Task: estimate the r²SCAN with HSE06 band edges result for aluminum nitride (10-10) with a platinum overlayer (remark: this method failed its lab check).
Answer: electron barrier 3.62 eV and hole barrier 1.98 eV
As measured, Pt on AlN has a Schottky barrier for electrons of 0.9 eV (film, 293 K, apparent barrier, ideality factor 5.5, inhomogeneous interface, 2 nm GaN cap, Si-doped, I-V).

Q: What does r²SCAN+rVV10 with HSE06 band edges give for a substitutional O impurity at the Sb site in ordered CdSnSb0.5P1.5 (C2)?
A: The transition level above valence band (+1/-1) is 0.60 eV and the transition level below conduction band (+1/-1) is 0.21 eV.

Task: estimate the r²SCAN result for Cd2ZnS2Se (Imm2).
Answer: lowest optical phonon at the zone centre (negative if imaginary) 47.75 cm⁻¹, mean electronic relative permittivity 5.840 and long-wavelength refractive index (mean over directions) 2.417

Task: estimate the r²SCAN with HSE06 band edges result for a Hf antisite on the Ba site in BaHfB2O6 (R-3c).
Answer: transition level above valence band (-1/-2) 5.36 eV, transition level below conduction band (-1/-2) 1.23 eV, transition level above valence band (-2/-3) 6.05 eV, transition level below conduction band (-2/-3) 0.55 eV and transition level above valence band (-3/-4) 6.28 eV

Task: estimate the r²SCAN result for NaO (P-6m2) (remark: without LO-TO splitting).
Answer: top optical phonon 776 cm-1
In the lab, NaO (P-62m) shows a highest zone-centre phonon of 794 cm⁻¹ (powder, Raman).

Q: What does r²SCAN give for C_N at the Pd(001)/GaN(0001) interface (2D concentration of 1.42×10¹⁴ atoms per cm²) (remark: a lone dopant may differ; an idealized interface; this method failed its lab check on Si and Ge)?
A: The shift of the electron barrier (doped less clean) is -0.02 eV.

Q: What does GGA-PBEsol give for SrSbPO6 (P312)?
A: The lowest optical phonon at the zone centre (negative if imaginary) is 130.3 cm⁻¹, the mean electronic relative permittivity is 3.439, the long-wavelength refractive index (mean over directions) is 1.854 and the birefringence (extraordinary less ordinary index) is -0.186.

Q: What does r²SCAN+rVV10 give for the Pnma palladium monosilicide (101)/Fm-3m sodium bromide (100) interface, coincidence cell 2?
A: The shortest distance across is 2.81 Å and the interface dipole is 1.01 eV.